Simulation summary

Within r2SCAN meta-GGA, a neutral Mn vacancy in L12 MnPt3 (Pm-3m) (Mn-rich) is found to have a unrelaxed formation energy of 2.92 eV and a change of net moment of -5.2 μB.
rhombohedral Na4PuHf3S8 (R-3m, No. 166) was studied in r2SCAN meta-GGA, where its largest spin moment within a sphere equals 4.83 μB.
orthorhombic PdNi2CoIn2 (Cmmm, No. 65) was studied in r2SCAN meta-GGA, where its density of states within about 0.2 eV of the Fermi level equals 0.686 states/eV per atom, its spin polarisation near the Fermi level equals -43.03 % and its largest spin moment on one atom equals 2.335 μB.
Within r²SCAN+rVV10, triclinic CuGaBrCl3 (P1, No. 1) (absolute temperature 300 K) is found to have a cubic forces at classical thermal displacements percent of harmonic of 23, a four phonon percent of heat carrying phonons scattering of 23 and a tunnelling percent of conductivity of 12.
P-type conduction in 2H-MoSe2 was studied in PBEsol on HSE06 bands, where its density of states mass of all valleys at 300 K equals 0.87 m_e, its effective density of states at 300 K equals 2.0 ×10¹⁹ per cm³, its modelled Seebeck coefficient at 1e18 per cm3 at 300 K equals 430 μV/K, its modelled highest power factor at 300 K equals 20 μW/(cm K²), its electronic permittivity equals 11.8 and its static permittivity equals 12.2.
V(Si) in orthorhombic MgSi2B12 (Pnma, No. 62) (4c site at fractional coordinates (0.08, 0.25, 0.87), growth optimized for forming this defect) was studied in r²SCAN with HSE06 band edges, where its formation energy with Fermi level in mid gap equals 3.78 eV.
Within rev-vdW-DF2, orthorhombic CdZn3Te2S2 (Amm2, No. 38) is found to have a mean electron effective mass of 0.08 m_e.
Within r²SCAN shifted to the HSE06 gap, monoclinic Cs2RbVO4 (P21/m, No. 11) is found to have a refractive index at long wavelengths of 1.74, an electronic permittivity of 3.03, a refractive index at 589 nm of 1.77, a birefringence at long wavelengths of 0.021, a birefringence at 589 nm of 0.023 and a Abbe number of 35.
Sb(Te) (site 1 of 4) in trigonal Mo4S3SeTe4 (P3m1, No. 156) (site fraction 1/12) was studied in r²SCAN+rVV10, where its calculated gap between filled and empty levels equals 0.000 eV.
Within AM05, monoclinic Tl2Hg3S4 (C2/c, No. 15) is found to have a volume of 27.0 Å³/atom. In the lab, it shows a volume of 25.07 Å³/atom (293 K, diffraction).
Within r2SCAN meta-GGA, orthorhombic MgZrGe (Pnma, No. 62) is found to have a quadrupole coupling size (Zr) of 7.50 MHz, a highest NQR line (Zr) of 2.02 MHz, a field gradient Vzz (Ge) of 6.47 ×10²¹ V/m², a field gradient's asymmetry (Ge) of 0.43, a quadrupole coupling size (Ge) of 30.7 MHz and a highest NQR line (Ge) of 5.03 MHz.
Within HSE06 hybrid DFT, trigonal Sc4Al2CN (P-3m1, No. 164) is found to have a density of states within about 0.2 eV of the Fermi level of 0.344 states/eV per atom.
Within r2SCAN meta-GGA, Al0.74Si0.21Sc0.05O1.29N0.21 glass (remark: a learned potential made the glass) is found to have a static dielectric constant of 8.693.
monoclinic Ca2Co3Ge5 (C2/c, No. 15) was studied in r2SCAN meta-GGA, where its states at the Fermi level per eV per atom of its element (Ca 3d) equals 0.19, its states at the Fermi level per eV per atom of its element (Co 3d) equals 0.56, its states at the Fermi level per eV per atom of its element (Ge 4s) equals 0.026 and its states at the Fermi level per eV per atom of its element (Ge 4p) equals 0.20.
trigonal Hf2Pt2S3Se5 (P3m1, No. 156) ([1-100] axis strained uniaxially by -2%) was studied in DFT-LDA, where its calculated smallest direct gap equals 0.988 eV.
Within GGA-PBEsol, L21 VNi2Al is found to have a volume of 11.8 Å³/atom.
Within r2SCAN meta-GGA, orthorhombic PuGa (Immm, No. 71) is found to have a plasma frequency of 2.52 eV, a rms Fermi velocity of 2.14 ×10⁵ m/s, a resistivity times mean free path of 24.9 ×10⁻¹⁶ Ω m², a lowest plasma frequency of 2.27 eV, a highest plasma frequency of 2.74 eV and a resistivity times mean free path along best axis of 19.3 ×10⁻¹⁶ Ω m².
HfNi4P2 (P42/mnm) was studied in GGA-PBE, where its largest spin moment on one atom equals 0.000 μB.
Within r²SCAN shifted to the HSE06 gap, trigonal CaRh2O6 (P-31m, No. 162) is found to have a refractive index at 589 nm (across c) of 2.33 and a refractive index at 589 nm (along c) of 2.14.
ZrWMo (Imma) was studied in r2SCAN meta-GGA, where its bulk modulus equals 210 GPa.
tetragonal Rb2ZnSnTe4 (I-42m, No. 121) was studied in PET-OMAD-S+D3(BJ) (machine-learned potential), where its shear modulus (Hill average) equals 15.56 GPa, its Young's modulus (Hill average) equals 38.45 GPa, its elastic constant C11 equals 41.62 GPa, its elastic constant C12 equals 16.11 GPa, its elastic constant C13 equals 12.96 GPa and its elastic constant C33 equals 51.27 GPa.
Within r2SCAN meta-GGA, monoclinic Sc6PSe2S3 (C2/m, No. 12) is found to have a shear modulus of 57.4 GPa, a Young's modulus of 143 GPa, a Poisson ratio of 0.25, a density of 4.09 g/cm³, a hydrostatic bulk modulus of 94.4 GPa and a universal anisotropy index of 0.64.
Within r²SCAN and HSE06, orthorhombic Y3ReO7 (C2221, No. 20) is found to have an elastic constant (C11) of 193 GPa, an elastic constant (C12) of 85.0 GPa, an elastic constant (C13) of 106 GPa, an elastic constant (C22) of 302 GPa, an elastic constant (C23) of 123 GPa and an elastic constant (C33) of 310 GPa.
Within r²SCAN, against HSE06's band edges, O vacancy in Sr2LaBiO6 (P21/c) is found to have a O vacancy's donor level below the conduction-band bottom of 1.44 eV and a defect's deepest level, from the nearer band edge of 1.53 eV.